First-principles data

According to vdW-DF2, a 2D sheet of titanium disulphide (TiS<sub>2</sub>) (bilayer, 0° twist, S atop S) has an interlayer binding energy E<sub>b</sub> of the two sheets of 0.278 J/m^2.
At the GGA-PBE level, SnAl<sub>6</sub>Ga<sub>4</sub> (space group I4/mmm) (wavelength: 633, thickness: 10) shows a minimum ħω_p over polarizations of 7.64 eV, a reflectance at 633 nm of 93 %, a negative of the ratio of the real to the imaginary part of the permittivity at 633 nm of 3.67, a CIE L* of 97, a red–green coordinate a* of 0.00 and a b* color value (+ yellow, − blue) of 0.00.
According to GGA-PBE, cubic dirubidium selenide (biaxially strained by +1.2% in the (001) plane) (remark: doubtful) has a hole eff. mass (directional harmonic avg.) of 2.604 m_e.
According to PET-OMat, by classical dynamics at 300 K, Na6CuPd2O6 (space group Immm) (temperature: 800) has a linear expansion coefficient α at 300 K from uMLIP molecular dynamics of 19.1 10⁻⁶/K.
According to r²SCAN, V<sub>2</sub>Sm<sub>2</sub>O<sub>3</sub>S<sub>2</sub> (space group I4/mmm) (remark: 4f moments left out) has an energy by which FM order is favored over the best competing order of -412 meV per magnetic atom.
At the r²SCAN+rVV10 level, LiInGeS4 (space group Imma) shows a magnetic moment of 0.0 μ_B/atom.
According to r²SCAN, TiNi2Cu (space group P4/mmm) has a largest atomic magnetic moment of 0.20 Bohr magnetons, a saturation magnetization of 0.18 T, an absolute value of the spin polarization at E<sub>F</sub> of 55 % and an energy by which FM order is favored over the best competing order of 5.2 meV per magnetic atom.
At the PET-OMat-S+D3(BJ) (machine-learned potential) level, a 2D sheet of Ga<sub>2</sub>TeSe (space group Cm) (2-layer) shows a cleavage energy of 0.3 J/m^2.
At the GGA-PBEsol level, rock-salt YSe (space group Fm-3m) shows an enthalpy of formation of -1.9 eV atom⁻¹.
According to r²SCAN+U, FeCo<sub>3</sub>K<sub>4</sub>O<sub>8</sub> (space group P1) has a magnetic moment of 0.1 μ_B/atom.
At the GGA-PBEsol level, TaTiMo2 (space group Cmm2) shows a softest optical mode frequency at q = 0 (negative if unstable) of 90.39 cm^-1, an e-ph coupling constant of 0.878 and an electron mean free path at 300 K of 3.825 nm.
According to r²SCAN, Na<sub>2</sub>KB<sub>3</sub>O<sub>6</sub> (space group Cc) (remark: without LO-TO splitting) has a top zone-centre optical mode of 1567 cm^-1.
According to r²SCAN+rVV10, SnRuSe (space group Pmn21) has a calculated lowest direct bandgap of 0.84 eV.
According to mBJ, CsCuSe (space group P63/mmc) has a calculated offset of the smallest direct gap above E<sub>g</sub> from the modified Becke–Johnson (mBJ) potential of 0.07 eV.
According to r²SCAN, dilithium tungstate (Li<sub>2</sub>WO<sub>4</sub>) (space group P2/c) has a magnetic moment of 0.0 μ_B/atom.
At the GGA-PBEsol level, Sn2Si3 (space group R-3m) shows a softest optical mode frequency at q = 0 (negative if unstable) of 32.68 cm^-1.
According to GGA-PBEsol, Nb3MoN4 (space group P-6m2) has a volume of 10 Å^3/atom.
According to r²SCAN, Ti<sub>3</sub>CrKO<sub>8</sub> (space group Cm) has a density ρ of 4.02 g/cc, an energy relative to competing phases of 12 meV per atom and a crystal binding energy relative to isolated atoms of 6.20 eV atom⁻¹.
According to r²SCAN, Ba<sub>5</sub>O<sub>10</sub>H<sub>2</sub> (space group P1) has a density ρ of 5.28 g/cc and a crystal binding energy relative to isolated atoms of 4.55 eV atom⁻¹.
According to HSE, trilithium tantalate (Li<sub>3</sub>TaO<sub>4</sub>) (space group Pnma) has an enthalpy of formation of -2.6 eV atom⁻¹.
At the r²SCAN level, Li<sub>3</sub>BeO<sub>5</sub>P (space group P2<sub>1</sub>) shows an enthalpy of formation of -2.6 eV atom⁻¹.
According to r²SCAN+rVV10, Be<sub>11</sub>SiB<sub>2</sub>C<sub>4</sub> (space group P-4m2) has a magnetic moment of 0.0 μ_B/atom.
At the r²SCAN+rVV10 level, AgSbP2S6 (space group P-31c) shows a volume of 22 Å^3/atom.
When LaSe (Fm-3m) is measured, the electron–phonon coupling constant is 0.42 (by McMillan's formula, quoted in Table S2 with specific-heat data). At the r²SCAN level, rock-salt lanthanum monoselenide (space group Fm-3m) shows an e-ph coupling constant of 0.459 and an electron mean free path at 300 K of 5.437 nm.
In the lab, PbZrO3 (Pbam) shows a static permittivity of 110 (antiferroelectric). According to r²SCAN, rhombohedral lead(II) zirconate (space group R3m) has a static dielectric constant ε<sub>0</sub> of 42.
At the G₀W₀@r²SCAN level, MgIn2Se4 (space group I-4) shows a smallest direct energy gap from single-shot GW with r²SCAN orbitals and eigenvalues of 2.76 eV and a difference between the direct and fundamental band gaps (G0W0 from r2SCAN) of 0.00 eV.
At the r²SCAN+rVV10, from the optical spectrum level, Bi<sub>2</sub>Ba<sub>2</sub>LiSb (space group I4mm) shows a plasma frequency ω<sub>p</sub> of the free electrons of 4.92 eV.
According to r²SCAN, CaMg4Pb2Ge (space group P4/mmm) has a maximum zone-center phonon frequency without the nonanalytic correction of 257 cm^-1, a wavenumber of the softest optical phonon of 22 cm^-1 and a frequency of Ca vibrating in phase with its periodic images of 88 cm^-1.
According to PET-OMAD-S (machine-learned potential), Si2GeSn (space group P3m1) (+1.5% biaxial strain in the (0001) plane) has a softest optical mode frequency at q = 0 (negative if unstable) of 60.99 cm^-1.
According to MACE-MPA-0 (machine-learned potential), SnGaSrH (space group P3m1) (biaxially strained by +0.8% in the (0001) plane) has a softest optical mode frequency at q = 0 (negative if unstable) of 97.30 cm^-1.
According to r²SCAN+U, Tc<sub>2</sub>V<sub>3</sub>F<sub>15</sub> (space group R32) has an enthalpy of formation of -2.8 eV atom⁻¹.
At the GGA-PBE level, RbO (space group P6<sub>3</sub>/mmc) (remark: doubtful) shows a hole eff. mass (directional harmonic avg.) of 2.545 m_e.